Within DFT-r2SCAN, Co3 Y4 Zn1 (space group #25) is found to have an E_above_hull of 66 meV atom⁻¹, a cohesive energy of the solid of 4.14 eV/atom, an electronic density of states at the Fermi level N(E_F) of 0.56 per eV per atom, a γ_band of 10.64 mJ/(mol K²) and a density of 5.73 g/cm³.
Ag2 Pd7 Sr3 (space group #166) was studied in DFT-r2SCAN, where its E_above_hull equals 0.0 meV atom⁻¹, its cohesive energy of the solid equals 3.86 eV/atom, its electronic density of states at the Fermi level N(E_F) equals 0.35 per eV per atom, its γ_band equals 9.8 mJ/(mol K²) and its density equals 8.51 g/cm³.
In the lab, Ti2O (P-3m1) shows a density of 5 g/cm³ (hexagonal, X-ray density). Within DFT-r2SCAN, anti-CdI2-type Ti2O (space group P-3m1) is found to have an E_above_hull of 6 meV atom⁻¹, a cohesive energy of the solid of 6.05 eV/atom, an electronic density of states at the Fermi level N(E_F) of 0.31 per eV per atom, a γ_band of 2.19 mJ/(mol K²) and a density of 5.11 g/cm³.
Within DFT-r2SCAN, La5 Sr1 Zn6 (space group #65) is found to have an E_above_hull of 22 meV atom⁻¹, a cohesive energy of the solid of 2.82 eV/atom, an electronic density of states at the Fermi level N(E_F) of 0.91 per eV per atom, a γ_band of 25.7 mJ/(mol K²) and a density of 6.05 g/cm³.
Ag1 In5 Sc6 (space group #65) was studied in DFT-r2SCAN, where its E_above_hull equals 15 meV atom⁻¹, its cohesive energy of the solid equals 3.75 eV/atom, its electronic density of states at the Fermi level N(E_F) equals 0.54 per eV per atom, its γ_band equals 15.4 mJ/(mol K²) and its density equals 6.02 g/cm³.
As3 F1 La4 (space group #65) was studied in r2SCAN+rVV10, where its E_above_hull equals 92 meV atom⁻¹, its cohesive energy of the solid equals 5.42 eV/atom, its electronic density of states at the Fermi level N(E_F) equals 0.41 per eV per atom, its γ_band equals 7.76 mJ/(mol K²) and its density equals 6.14 g/cm³.
Pt1 Ru2 W1 (space group #123) was studied in DFT-r2SCAN, where its E_above_hull equals 69 meV atom⁻¹, its cohesive energy of the solid equals 6.74 eV/atom, its electronic density of states at the Fermi level N(E_F) equals 0.40 per eV per atom, its γ_band equals 3.80 mJ/(mol K²), its density equals 16.79 g/cm³ and its heat of formation with spin-orbit effects included equals -0.172 eV/atom.
Cr4 Hf1 Ta1 (space group #216) was studied in DFT-r2SCAN, where its E_above_hull equals 66 meV atom⁻¹, its cohesive energy of the solid equals 4.65 eV/atom, its electronic density of states at the Fermi level N(E_F) equals 0.52 per eV per atom, its γ_band equals 7.38 mJ/(mol K²), its density equals 11.13 g/cm³ and its heat of formation with spin-orbit effects included equals 0.059 eV/atom.
Within DFT-r2SCAN, Ga2 Mg1 Pd1 Zn1 (space group #11) is found to have an E_above_hull of 41 meV atom⁻¹, a cohesive energy of the solid of 2.94 eV/atom, an electronic density of states at the Fermi level N(E_F) of 0.22 per eV per atom, a γ_band of 2.65 mJ/(mol K²) and a density of 6.62 g/cm³.
Within DFT-r2SCAN, Mg1 Ni2 Zn1 (space group #123) is found to have an E_above_hull of 44 meV atom⁻¹, a cohesive energy of the solid of 3.30 eV/atom, an electronic density of states at the Fermi level N(E_F) of 0.27 per eV per atom, a γ_band of 2.56 mJ/(mol K²) and a density of 6.93 g/cm³.
Sr3ZnSn3 (space group C2/m) was studied in DFT-r2SCAN, where its E_above_hull equals 32 meV atom⁻¹, its cohesive energy of the solid equals 3.06 eV/atom, its electronic density of states at the Fermi level N(E_F) equals 0.17 per eV per atom, its γ_band equals 2.87 mJ/(mol K²), its density equals 5.20 g/cm³ and its heat of formation with spin-orbit effects included equals -0.689 eV/atom.
Experiment gives Ni1 Sn1 (phase not stated) a formation enthalpy of -62.7 kJ/mol (298 K). Ni1 Sn1 (space group #55) was studied in DFT-r2SCAN, where its E_above_hull equals 18 meV atom⁻¹, its cohesive energy of the solid equals 4.15 eV/atom, its electronic density of states at the Fermi level N(E_F) equals 0.33 per eV per atom, its γ_band equals 1.58 mJ/(mol K²), its density equals 9.01 g/cm³ and its heat of formation with spin-orbit effects included equals -0.189 eV/atom.
Within DFT-r2SCAN, Bi1 Rh2 Sn1 (space group #14) is found to have an E_above_hull of 0.0 meV atom⁻¹, a cohesive energy of the solid of 4.46 eV/atom, an electronic density of states at the Fermi level N(E_F) of 0.22 per eV per atom, a γ_band of 2.08 mJ/(mol K²), a density of 11.31 g/cm³ and a heat of formation with spin-orbit effects included of -0.311 eV/atom.
Fe2 Ge1 Mn2 Si1 Ti2 (space group #115) was studied in DFT-r2SCAN, where its E_above_hull equals 177 meV atom⁻¹, its cohesive energy of the solid equals 4.52 eV/atom, its electronic density of states at the Fermi level N(E_F) equals 0.54 per eV per atom, its γ_band equals 10.24 mJ/(mol K²) and its density equals 6.54 g/cm³.
Ag3CoBr2Cl6 (space group P-1) was studied in r2SCAN+U, where its E_above_hull equals 51 meV atom⁻¹, its electronic density of states at the Fermi level N(E_F) equals 0.36 per eV per atom, its γ_band equals 10.1 mJ/(mol K²) and its density equals 4.23 g/cm³.
Cr2 Mn1 N1 Zn1 (space group #38) was studied in DFT-r2SCAN, where its E_above_hull equals 48 meV atom⁻¹, its cohesive energy of the solid equals 3.63 eV/atom, its electronic density of states at the Fermi level N(E_F) equals 0.19 per eV per atom, its γ_band equals 2.20 mJ/(mol K²) and its density equals 6.31 g/cm³.
Within DFT-r2SCAN, HfTi2InB (space group P4/mmm) is found to have an E_above_hull of 35 meV atom⁻¹, a cohesive energy of the solid of 5.32 eV/atom, an electronic density of states at the Fermi level N(E_F) of 0.27 per eV per atom, a γ_band of 3.20 mJ/(mol K²), a density of 7.71 g/cm³ and a heat of formation with spin-orbit effects included of -0.458 eV/atom.
Pt2 Ti3 Zn2 (space group #65) was studied in DFT-r2SCAN, where its E_above_hull equals 64 meV atom⁻¹, its cohesive energy of the solid equals 4.71 eV/atom, its electronic density of states at the Fermi level N(E_F) equals 0.48 per eV per atom, its γ_band equals 7.98 mJ/(mol K²), its density equals 10.44 g/cm³ and its heat of formation with spin-orbit effects included equals -0.657 eV/atom.
Within DFT-r2SCAN, CaPd3Al (space group Cm) is found to have an E_above_hull of 84 meV atom⁻¹, a cohesive energy of the solid of 4.32 eV/atom, an electronic density of states at the Fermi level N(E_F) of 0.27 per eV per atom, a γ_band of 3.25 mJ/(mol K²) and a density of 7.12 g/cm³.
Within r2SCAN+rVV10, Bi1 La4 O1 Sn1 (space group #63) is found to have an E_above_hull of 37 meV atom⁻¹, a cohesive energy of the solid of 5.27 eV/atom, an electronic density of states at the Fermi level N(E_F) of 0.57 per eV per atom, a γ_band of 9.38 mJ/(mol K²), a density of 7.19 g/cm³ and a heat of formation with spin-orbit effects included of -1.578 eV/atom.
Sc7 Zr2 (space group #162) was studied in DFT-r2SCAN, where its E_above_hull equals 70 meV atom⁻¹, its cohesive energy of the solid equals 4.33 eV/atom, its electronic density of states at the Fermi level N(E_F) equals 1.16 per eV per atom, its γ_band equals 24.57 mJ/(mol K²) and its density equals 3.75 g/cm³.
Within DFT-r2SCAN, Th3In5 (space group Cmcm) is found to have an E_above_hull of 0.0 meV atom⁻¹, a cohesive energy of the solid of 4.22 eV/atom, an electronic density of states at the Fermi level N(E_F) of 0.48 per eV per atom, a γ_band of 8.96 mJ/(mol K²), a density of 9.49 g/cm³ and a heat of formation with spin-orbit effects included of -0.501 eV/atom.
η-carbide-type W3Co3N was studied in DFT-r2SCAN, where its E_above_hull equals 81 meV atom⁻¹, its cohesive energy of the solid equals 6.18 eV/atom, its electronic density of states at the Fermi level N(E_F) equals 0.58 per eV per atom, its γ_band equals 9.66 mJ/(mol K²), its density equals 14.82 g/cm³ and its heat of formation with spin-orbit effects included equals -0.041 eV/atom.
Within DFT-r2SCAN, Ga1 In2 Sr8 (space group #12) is found to have an E_above_hull of 4 meV atom⁻¹, a cohesive energy of the solid of 2.34 eV/atom, an electronic density of states at the Fermi level N(E_F) of 0.28 per eV per atom, a γ_band of 7.4 mJ/(mol K²) and a density of 3.75 g/cm³.
Within DFT-r2SCAN, Br3 Cu4 S1 (space group #31) is found to have an E_above_hull of 35 meV atom⁻¹, a cohesive energy of the solid of 3.16 eV/atom, an electronic density of states at the Fermi level N(E_F) of 0.66 per eV per atom, a γ_band of 12.40 mJ/(mol K²) and a density of 5.09 g/cm³.
Within DFT-r2SCAN, Mo4Co2C (space group Fd-3m) is found to have an E_above_hull of 47 meV atom⁻¹, a cohesive energy of the solid of 5.67 eV/atom, an electronic density of states at the Fermi level N(E_F) of 0.52 per eV per atom, a γ_band of 8.54 mJ/(mol K²) and a density of 9.60 g/cm³.
Within DFT-r2SCAN, In2 Pd1 Sr1 (space group #63) is found to have an E_above_hull of 0.0 meV atom⁻¹, a cohesive energy of the solid of 3.37 eV/atom, an electronic density of states at the Fermi level N(E_F) of 0.40 per eV per atom, a γ_band of 3.76 mJ/(mol K²) and a density of 7.12 g/cm³.
Cu2 Ga1 Ir1 (space group #216) was studied in DFT-r2SCAN, where its E_above_hull equals 64 meV atom⁻¹, its cohesive energy of the solid equals 4.60 eV/atom, its electronic density of states at the Fermi level N(E_F) equals 0.35 per eV per atom, its γ_band equals 3.32 mJ/(mol K²), its density equals 12.55 g/cm³ and its heat of formation with spin-orbit effects included equals -0.156 eV/atom.
Al1 Ba1 F1 Si1 (space group #129) was studied in DFT-r2SCAN, where its E_above_hull equals 0.0 meV atom⁻¹, its cohesive energy of the solid equals 4.61 eV/atom, its electronic density of states at the Fermi level N(E_F) equals 0.12 per eV per atom, its γ_band equals 1.08 mJ/(mol K²) and its density equals 4.02 g/cm³.
In experiments on O2 Os1 (P42/mnm), the cohesive energy is 5.47 eV per atom (heats of formation), the Sommerfeld coefficient is 6.09 mJ/(mol K²) (roughly, from the heat capacity), the density is 11.4 g/cm³ (rutile) and the formation enthalpy is -70.4 kcal/mol (298 K). Within DFT-r2SCAN, O2 Os1 (space group #136) is found to have an E_above_hull of 0.0 meV atom⁻¹, a cohesive energy of the solid of 5.65 eV/atom, an electronic density of states at the Fermi level N(E_F) of 0.35 per eV per atom, a γ_band of 2.49 mJ/(mol K²), a density of 11.59 g/cm³ and a heat of formation with spin-orbit effects included of -1.076 eV/atom.
Within DFT-r2SCAN, Hf1 Ta1 V4 (space group #216) is found to have an E_above_hull of 48 meV atom⁻¹, a cohesive energy of the solid of 5.52 eV/atom, an electronic density of states at the Fermi level N(E_F) of 1.48 per eV per atom, a γ_band of 20.94 mJ/(mol K²), a density of 10.02 g/cm³ and a heat of formation with spin-orbit effects included of -0.029 eV/atom.
Cu3 O12 Ru4 (space group #204) was studied in DFT-r2SCAN, where its E_above_hull equals 0.0 meV atom⁻¹, its cohesive energy of the solid equals 4.75 eV/atom, its electronic density of states at the Fermi level N(E_F) equals 0.25 per eV per atom, its γ_band equals 11.2 mJ/(mol K²) and its density equals 6.61 g/cm³.